DFT results

- Ca2Sr [P-3m1]: r2SCAN meta-GGA E above hull 30 meV/atom, energy of cohesion 1.96 eV per atom, density of states at the Fermi level 1.03 per eV per atom, Sommerfeld constant without mass enhancement 7.29 mJ/(mol K²), ρ 1.96 g cm⁻³
- NbW [P4/nmm]: PBEsol+DMFT Sommerfeld parameter γ 2.986 mJ/(mol K²)
- Ni2Zn2Ga [C2/m]: r2SCAN meta-GGA E above hull 63 meV/atom, energy of cohesion 3.26 eV per atom, density of states at the Fermi level 0.28 per eV per atom, Sommerfeld constant without mass enhancement 3.35 mJ/(mol K²), ρ 8.64 g cm⁻³
- C16 NiZr2 [I4/mcm]: PBEsol+DMFT Sommerfeld parameter γ 7.809 mJ/(mol K²); vs lab value: Sommerfeld coefficient = 18 mJ/(mol K²) (at a low temperature, by calorimetry)
- amorphous Al0.77Y0.12K0.11O1.39: r²SCAN+rVV10 (remark: a learned potential made the glass) S_vib at T = 300 K 1.90 k_B per atom, ZPE 83.7 meV/atom
- Ca2LaZn3 [Cmmm]: r2SCAN meta-GGA E above hull 27 meV/atom, energy of cohesion 2.36 eV per atom, density of states at the Fermi level 0.67 per eV per atom, Sommerfeld constant without mass enhancement 9.48 mJ/(mol K²), ρ 4.56 g cm⁻³
- LaNi6In6 [Immm]: r2SCAN meta-GGA E above hull 79 meV/atom, energy of cohesion 3.79 eV per atom, density of states at the Fermi level 0.59 per eV per atom, Sommerfeld constant without mass enhancement 18.2 mJ/(mol K²), ρ 8.93 g cm⁻³
- NbPdSi [Pnma]: PET-OMAD-S (machine-learned potential) frequency of the lowest Γ-point optical mode (negative values denote imaginary frequencies) 106.2 1/cm, mean linear thermal expansivity at 300 K 9.235 10⁻⁶/K, Grüneisen γ(300 K) 2.100, constant-pressure heat capacity at 300 K 68.64 J/(mol K), S(298.15 K) 84.30 J/(mol K)
- ordered Ba0.5Ca0.5Ag2 [P6/mmm]: r2SCAN meta-GGA E above hull 0.0 meV/atom, energy of cohesion 2.89 eV per atom, density of states at the Fermi level 0.30 per eV per atom, Sommerfeld constant without mass enhancement 2.16 mJ/(mol K²), ρ 6.38 g cm⁻³
- Al4Co5Si [P4/mmm]: r2SCAN meta-GGA E above hull 15 meV/atom, energy of cohesion 4.79 eV per atom, density of states at the Fermi level 0.31 per eV per atom, Sommerfeld constant without mass enhancement 7.4 mJ/(mol K²), ρ 6.42 g cm⁻³
- NiSn alloyed with Zn at 5 of 10 Ni positions and In at 4 of 10 Sn positions: r2SCAN meta-GGA volumetric change from elements to compound -4.30 %, enthalpy of formation -0.153 eV/atom, energy above the convex hull of competing phases 0.016 eV/atom
- Ta2NiAs [P21/m]: PBEsol+DMFT Sommerfeld parameter γ 4.812 mJ/(mol K²)
- CRu2Si2Y2 [C2/m]: r2SCAN meta-GGA E above hull 0.0 meV/atom, energy of cohesion 6.25 eV per atom, density of states at the Fermi level 0.42 per eV per atom, Sommerfeld constant without mass enhancement 6.86 mJ/(mol K²), ρ 6.34 g cm⁻³
- O5SrV2 [Pmmn]: r²SCAN, quasi-harmonic to first order, at constant pressure, with the electrons' part, if any heat capacity at constant pressure at 300 K (r2SCAN) 150.4 J/(mol K)
- Bi2Ge3Te6 [R3m]: r²SCAN+rVV10 Cv (T = 50 K) 155 J/(mol K), Cv (T = 100 K) 231 J/(mol K), Cv (T = 200 K) 262 J/(mol K), Cv (T = 298 K) 268 J/(mol K), Cv (T = 600 K) 273 J/(mol K), Cv (T = 1000 K) 274 J/(mol K)
- Pr2Fe12P7 [P3]: r2SCAN meta-GGA E above hull 84 meV/atom, density of states at the Fermi level 0.65 per eV per atom, Sommerfeld constant without mass enhancement 32.3 mJ/(mol K²), ρ 6.91 g cm⁻³, total magnetization excluding 4f moments 0.00 μB per formula unit
- AlCo2O4 [Imma]: r²SCAN+U lattice vibrational entropy at 50 K 2.1 J/(mol K), lattice vibrational entropy at 100 K 14.0 J/(mol K), lattice vibrational entropy at 200 K 51.8 J/(mol K), lattice vibrational entropy at 298 K 92.4 J/(mol K), lattice vibrational entropy at 600 K 191.1 J/(mol K), lattice vibrational entropy at 1000 K 275.1 J/(mol K)
- AsBi4Y5 [I4/mmm]: r²SCAN+rVV10 E above hull 36 meV/atom, energy of cohesion 4.74 eV per atom, density of states at the Fermi level 0.11 per eV per atom, Sommerfeld constant without mass enhancement 2.6 mJ/(mol K²), ρ 7.55 g cm⁻³, formation enthalpy with spin-orbit coupling -1.232 eV per atom
- Ba2F8Sr [C2/m]: r2SCAN meta-GGA lattice vibrational entropy at 50 K 34 J/(mol K), lattice vibrational entropy at 100 K 112 J/(mol K), lattice vibrational entropy at 200 K 250 J/(mol K), lattice vibrational entropy at 298 K 346 J/(mol K), lattice vibrational entropy at 600 K 530 J/(mol K), lattice vibrational entropy at 1000 K 669 J/(mol K)
- FeLaNiP2 [I-4m2]: r2SCAN meta-GGA E above hull 0.0 meV/atom, energy of cohesion 5.02 eV per atom, density of states at the Fermi level 0.57 per eV per atom, Sommerfeld constant without mass enhancement 6.75 mJ/(mol K²), ρ 6.35 g cm⁻³
- Au13Ba [Fm-3c], element: Ba: a learned potential, harmonic, at constant volume, on a structure that the potential relaxed and DFT didn't constant-volume heat capacity CV at 298 K (MLIP, harmonic approximation) 343 J/(mol K)
- Ba2ZnWO6 [Fm-3m]: PET-OMAD-S (machine-learned potential) frequency of the lowest Γ-point optical mode (negative values denote imaginary frequencies) 104.4 1/cm, mean linear thermal expansivity at 300 K 11.50 10⁻⁶/K, Grüneisen γ(300 K) 1.811, constant-pressure heat capacity at 300 K 210.2 J/(mol K), S(298.15 K) 250.5 J/(mol K)
- Ga2MnSe3Te [P1]: r²SCAN+rVV10 Cv (T = 50 K) 63.7 J/(mol K), Cv (T = 100 K) 117.6 J/(mol K), Cv (T = 200 K) 155.4 J/(mol K), Cv (T = 298 K) 165.2 J/(mol K), Cv (T = 600 K) 172.2 J/(mol K), Cv (T = 1000 K) 173.6 J/(mol K)
- Se3Sr4 [R-3m]: r²SCAN+rVV10 E above hull 45 meV/atom, energy of cohesion 4.27 eV per atom, density of states at the Fermi level 0.20 per eV per atom, Sommerfeld constant without mass enhancement 3.29 mJ/(mol K²), ρ 4.06 g cm⁻³
- BiNiSe [Pmn21]: PBEsol+DMFT Sommerfeld parameter γ 6.411 mJ/(mol K²)
- In3Ni4SbSn2 [P3m1], under biaxial strain of -1.2% in the (0001) plane: PBEsol+DMFT Sommerfeld parameter γ 10.30 mJ/(mol K²)
- HfS4Sr2 [Pbam]: r²SCAN+rVV10 Cv (T = 50 K) 46.2 J/(mol K), Cv (T = 100 K) 102.2 J/(mol K), Cv (T = 200 K) 148.4 J/(mol K), Cv (T = 298 K) 161.7 J/(mol K), Cv (T = 600 K) 171.5 J/(mol K), Cv (T = 1000 K) 173.6 J/(mol K)
- GeRh4Zn3 [R-3m]: r2SCAN meta-GGA E above hull 0.0 meV/atom, energy of cohesion 4.32 eV per atom, density of states at the Fermi level 0.28 per eV per atom, Sommerfeld constant without mass enhancement 5.28 mJ/(mol K²), ρ 10.59 g cm⁻³
- VMoGaC [P63mc]: r2SCAN meta-GGA E above hull 32 meV/atom, energy of cohesion 5.56 eV per atom, density of states at the Fermi level 0.43 per eV per atom, Sommerfeld constant without mass enhancement 4.08 mJ/(mol K²), ρ 7.59 g cm⁻³
- Se4Te2VW2 [P3m1], in the unit cell of TaW2Se4Te2: PBEsol+DMFT Sommerfeld parameter γ 25.641 mJ/(mol K²)
- AlPdSc2 [P4/mmm]: r2SCAN meta-GGA E above hull 19 meV/atom, energy of cohesion 4.63 eV per atom, density of states at the Fermi level 0.40 per eV per atom, Sommerfeld constant without mass enhancement 3.80 mJ/(mol K²), ρ 4.99 g cm⁻³
- BaPSc [P4/nmm]: r²SCAN+rVV10 E above hull 41 meV/atom, energy of cohesion 4.44 eV per atom, density of states at the Fermi level 0.63 per eV per atom, Sommerfeld constant without mass enhancement 4.47 mJ/(mol K²), ρ 3.78 g cm⁻³